First-principles data

Formula & Space group & System & Method & Remark & Result & experimental value \\
\hline
La2CuGe3 & Pmm2 & - & r2SCAN meta-GGA & - & log moment slope with log volume -0.53; hydrostatic bulk modulus 79.0 GPa & - \\
interface between Sb(0001) and Ti-terminated PbTiO3(100) & - & - & r2SCAN+rVV10 & - & spacing 2.89 Å & - \\
Cs2SnSb2 & Ibam & - & r2SCAN+rVV10 shifted to the HSE06 gap & - & computed onset above band gap 0.27 eV; onset of direct absorption at 10 per μm 1.73 eV; direct absorption at 589 nm 5.8 per μm; efficiency of an ideal solar cell 0.5 μm thick by direct absorption 25.1 % & - \\
SrZn2As2(10-11) (P-3m1)/Sr4P2O(110) (I4/mmm) junction & - & - & r2SCAN+rVV10 with HSE06 band edges & - & valence offset (film less substrate) 0.47 eV; conduction offset (film less substrate) -0.35 eV & - \\
α-CoI2 & P-3m1 & - & AM05 & it relaxed far from the starting structure & lattice constant a 3.794 Å; lattice constant c 11.248 Å & a = 3.96 Å \\
Sr2CoWO6 & P-1 & (001) surface, ending in half a plane of Co over O & r2SCAN+U & - & outer atoms move out from slab middle (Co) -0.59 Å & - \\
Li8Sb2Te & Immm & - & r2SCAN meta-GGA & - & field gradient Vzz (Sb) -4.22 ×10²¹ V/m²; field gradient's asymmetry (Sb) 0.79; quadrupole coupling size (Sb) 55.3 MHz; highest NQR line (Sb) 15.2 MHz; field gradient Vzz (Te) -6.91 ×10²¹ V/m²; field gradient's asymmetry (Te) 0.92 & - \\
SrHf2S4 & Cmcm & - & r2SCAN meta-GGA & - & quadrupole coupling size (Hf) 656 MHz; highest NQR line (Hf) 131 MHz & - \\